Simulation summary

r2SCAN+rVV10 shifted to the HSE06 gap run on FeLuRbS3 (P21/m, #11) finished: n (λ = 589 nm, E at 16° to b) = 0.06, index of refraction at 589 nm along a principal axis tilted 31° from a = 2.08, n at 589 nm along the indicatrix axis 52° from the crystallographic c axis = 2.66
hybrid DFT (HSE06) run on Pb5SrTe6 (C2/m, #12), biaxially strained by +3% in the (010) plane finished: computed electronic band gap = 1.5 eV
DFT (r2SCAN) run on CaNi2P2 (P4/nmm) finished: spectral reflectance R(λ) at 450 nm = 34 %, spectral reflectance R(λ) at 550 nm = 47 %, spectral reflectance R(λ) at 633 nm = 56 %, spectral reflectance R(λ) at 650 nm = 57 %
DFT (r2SCAN) run on AgCuY2 (P4/mmm, #123) finished: mean ε2 over 800–2500 nm (interband only, no Drude term) = 29
r2SCAN+rVV10 run on BiSnLa (Cmcm, #63) finished: L* = 74, a* = 3, CIE 1976 b* coordinate = -1, C*ab = 3
rev-vdW-DF2 run on diaspore (AlO(OH)) (Pnma) finished: bulk modulus B = 153 GPa; vs measured: bulk modulus 145.3 GPa (ultrasonics by Haussühl)
r2SCAN+rVV10 run on WSi2N4/WSTe heterobilayer finished: interlayer binding energy = 19.7 meV Å⁻², interlayer spacing = 3.60 Å, dipole-induced potential step at the interface = -0.131 eV
DFT (r2SCAN) run on In2ZrY (Pmmm, #47) finished: electronic DOS at the Fermi energy = 0.53 per eV per atom
DFT (r2SCAN) run on Cr4Mo3V (Pmmm, #47) finished: V 3d PDOS at EF (states/eV/V atom) = 0.41, Mo 4d PDOS at EF (states/eV/Mo atom) = 0.28, Cr 3d PDOS at EF (states/eV/Cr atom) = 0.33
r2SCAN+rVV10 run on C7H6ClNS (P-1, #2) finished: computed hydrostatic deformation potential of the lowest direct gap (dE/d ln V) = 2.10 eV, bulk modulus of elasticity = 12.4 GPa
r2SCAN+rVV10 shifted to the HSE06 gap run on SbSeI (antimony selenide iodide) (Pnma, #62) finished: computed absorption onset energy minus bandgap = 0.11 eV, photon energy at which the direct absorption coefficient reaches 10 μm⁻¹ = 2.37 eV, direct optical absorption coefficient α at λ = 589 nm = 1.1 per μm, ideal solar cell efficiency for a 0.5 μm thick absorber with direct absorption only = 19.5 %
r2SCAN+U with independent particles and r2SCAN+U's gap, where absorption reaches 1 per μm run on NiWO4 (nickel tungsten oxide) (P2/c, #13) (remark: by direct transitions alone, 0.19 eV above the indirect gap) finished: E(α = 1 μm⁻¹) = 3.34 eV
isotropic Eliashberg theory in r2SCAN run on PdSi (palladium monosilicide) (P213, #198) finished: isotropic Migdal–Eliashberg critical temperature = 0.1 K; vs measured: PdSi (B31, Pnma): superconducting temperature 0.93 K
DFT (r2SCAN) run on PtSrF6 (P-31c, #163) finished: energy above the convex hull = 36 meV/atom, energy of cohesion = 4.19 eV per atom, ρ_calc = 5.25 g/cm3, SOC-corrected formation energy = -2.616 eV per atom
DFT (r2SCAN) run on IrRu5Sc6 (Immm, #71) finished: ε″ (interband, 3 eV) = 12, ε″ (interband, 5 eV) = 13
r2SCAN with HSE06 band edges run on zinc orthosilicate phase III, hydrogen at an interstitial site, in the growth environment that most promotes this defect finished: formation energy (EF = Eg/2) = 0.40 eV